compound; symmetry; case; theory; result; experiment
Fe2Co3Ge; P-3m1; -; PBEsol; "a 3.973 Å; lattice constant c 4.903 Å; ρ_calc 8.948 g cm⁻³; average distance from each atom to its closest neighbor 2.426 Å; minimum distance between any two atoms 2.425 Å"; -
Ta2NbAl9; Fmmm; -; r2SCAN; "a 5.424 Å; unit-cell parameter b 8.529 Å; lattice constant c 16.27 Å; ρ_calc 6.157 g cm⁻³; average distance from each atom to its closest neighbor 2.709 Å"; -
K2NaGaI4; P2/m; -; r2SCAN; "a 8.356 Å; unit-cell parameter b 4.809 Å; lattice constant c 8.382 Å; ρ_calc 3.544 g cm⁻³; average distance from each atom to its closest neighbor 3.357 Å; β (conventional cell) 109.3 deg"; -
SrPdSi2; Cmcm; -; r2SCAN; "a 4.426 Å; unit-cell parameter b 17.69 Å; lattice constant c 4.109 Å; ρ_calc 5.165 g cm⁻³; average distance from each atom to its closest neighbor 2.640 Å"; -
Hf3Zr4N7; C2/m; -; r2SCAN; "a 5.585 Å; unit-cell parameter b 3.225 Å; lattice constant c 18.54 Å"; -
ordered AlAs0.5Sb0.5; Pmn21; 4.5 GPa; r2SCAN; "a 4.095 Å; unit-cell parameter b 7.105 Å; lattice constant c 6.731 Å; ρ_calc 4.251 g cm⁻³; average distance from each atom to its closest neighbor 2.465 Å; distance from antimony to the closest atom in its first coordination shell 2.582 Å"; -
TiMo3; Immm; -; r2SCAN; "a 3.159 Å; unit-cell parameter b 4.414 Å; lattice constant c 8.957 Å; ρ_calc 8.927 g cm⁻³; average distance from each atom to its closest neighbor 2.697 Å; minimum nearest-neighbour distance for Mo 2.691 Å"; -
C17H22B10; P-1; 2 GPa; HSE06+D3; "a 6.499 Å; unit-cell parameter b 11.37 Å; lattice constant c 12.05 Å; ρ_calc 1.391 g cm⁻³; average distance from each atom to its closest neighbor 1.162 Å; distance from boron to the closest atom in its first coordination shell 1.172 Å"; C17H22B10 (P-1): a = 6.971, b = 11.76, c = 12.98 Å (single crystal, 293 K, single-crystal X-ray diffraction, on the paper's own axes)